DFT results

Q: What does DFT (r2SCAN) give for orthorhombic Lu3Y2In3 in Cmcm?
A: The atomic volume is 28 Å³/atom.

Q: What does DFT-PBE give for Li3Sb in Fm-3m?
A: The theoretical density is 3.37 g/cc and the cohesive energy per atom is 2.52 eV per atom.
In experiments on it, the density is 3.34 g/cm³ (β, BiF3 type, X-ray density).

Q: What does hybrid DFT (HSE06) give for Na2BeF4 in Fddd?
A: The calculated E_gap is 9.1 eV.

Q: What does r2SCAN+rVV10 give for orthorhombic Sr2BiTe2 in Pmn2_1?
A: The theoretical density is 5.77 g/cc, the E_hull (compound itself excluded from the hull) is 38 meV atom⁻¹, the cohesive energy per atom is 3.88 eV per atom and the total DOS at the Fermi energy is 0.00 per eV per atom.

Q: What does WC give for orthorhombic KNaGeAs2 in Ima2 (-1.5% biaxial strain parallel to (001), zero out-of-plane strain)?
A: The elastic strain energy is 2.381 meV atom⁻¹ and the mean biaxial stress (tension positive) is -0.982 GPa.

Q: What does DFT-PBE give for tetragonal Ta5Ga3 in I4/mcm?
A: The atomic volume is 17 Å³/atom.

Task: estimate the DFT (r2SCAN) result for tetragonal plutonium monocarbide in I4/mmm.
Answer: theoretical density 13.27 g/cc, cohesive energy per atom 5.51 eV per atom and total DOS at the Fermi energy 1.02 per eV per atom
In the lab, PuC (Fm-3m) shows a density of 13.52 g/cm³ (pycnometric).

Q: What does DFT-PBEsol give for hexagonal lithium peroxide?
A: The lattice parameter a is 3.125 Å, the cell length c is 7.558 Å, the theoretical density is 2.383 g/cc, the mean NN distance is 1.787 Å, the smallest first-neighbour distance of lithium is 1.960 Å and the longest Li bond length in the first coordination shell is 2.126 Å.
In experiments on it, a = 3.183, c = 7.726 Å (diffraction) and the density is 2.31 g/cm³.

Q: What does DFT (r2SCAN) give for tetragonal Ta2OsB2 in P4/mbm?
A: The calculated E_gap is 0.0 eV.

Task: estimate the Boltzmann equation in PET-MAD (on a structure that the potential relaxed and DFT didn't) result for tetragonal LiLaF4 in I4_1/a (temperature: 300).
Answer: κ-weighted median phonon MFP (MLIP, BTE, 300 K) 27.7 nm

Task: estimate the optB88-vdW result for rhombohedral dibarium nitride in R-3m (ε_biax = +1% in the (0001) plane) (remark: without LO-TO splitting).
Answer: maximum zone-center phonon frequency (no LO-TO splitting) 312 cm-1

Task: estimate the r2SCAN+rVV10 result for the rock-salt lanthanum nitride (210) surface.
Answer: surface energy γ 1.1 J/m2

Task: estimate the r2SCAN+rVV10 result for orthorhombic SnICl in Pmn2_1.
Answer: formation energy from the elements -0.9 eV per atom

Q: What does r2SCAN+rVV10 give for orthorhombic ScTeBr in Pmmn?
A: The magnetic moment is 0.0 μ_B/atom.

Q: What does Boltzmann equation in PET-MAD, on a structure that the potential relaxed and DFT didn't give for monoclinic La2CdSe2Br4 in C2/m (temperature: 300)?
A: The wave-like tunneling fraction of κL at 300 K from the Boltzmann transport equation with a machine learning potential is 14 %, the 4-phonon scattering normalised by total scattering for heat-transporting modes at 300 K (phonon Boltzmann equation, MLFF) is 7 % and the κ-weighted median phonon MFP (MLIP, BTE, 300 K) is 10.1 nm.

Q: What does r2SCAN+U give for NaCo2O4 in Pmma?
A: The calculated direct band gap is 1.44 eV.

Q: What does DFT-PBEsol give for H-phase Ti2CS (ε_biax = -2% in the (0001) plane)?
A: The density of electronic states g(E) within roughly 0.2 eV on either side of the Fermi level is 0.209 states/eV per atom, the elastic strain energy is 12.31 meV atom⁻¹ and the mean biaxial stress (tension positive) is -8.452 GPa.

Q: What does PBE0@PBE give for A-lanthanum oxide?
A: The calculated minimum vertical band gap is 6.576 eV.
In experiments on La2O3 (C-form, Ia-3), the optical gap is 5.6 eV (film, onset of strong absorption, UV absorption edge).

Task: estimate the DFT (r2SCAN) result for cubic Li2ThIn in Fm-3m.
Answer: magnetic moment 0.0 μ_B/atom

Q: What does hybrid DFT (HSE06) give for trigonal HgAs2O6 in P-31m?
A: The calculated direct band gap is 3.44 eV.

Task: estimate the MACE-MPA-0 (machine-learned potential) result for a sheet of Fe2PBr in P4mm (1 layer) (remark: doubtful: it includes the strain energy of another functional's geometry).
Answer: formation energy from the elements 0.0 eV per atom

Q: What does DFT (r2SCAN) give for hexagonal BaAuBi in P6_3/mmc?
A: The formation energy from the elements is -0.9 eV per atom.

Task: estimate the PET-MAD-S 1.6 (machine-learned potential) result for zinc-blende cadmium telluride in F-43m (ε_biax = +2% in the (001) plane).
Answer: atomic volume 36 Å³/atom
When unstrained CdTe (F-43m) is measured, the volume is 34.01 Å³/atom (diffraction).

Task: estimate the DFT (r2SCAN) result for Rb2NiF6 in Fm-3m (remark: without LO-TO splitting).
Answer: maximum zone-center phonon frequency (no LO-TO splitting) 646 cm-1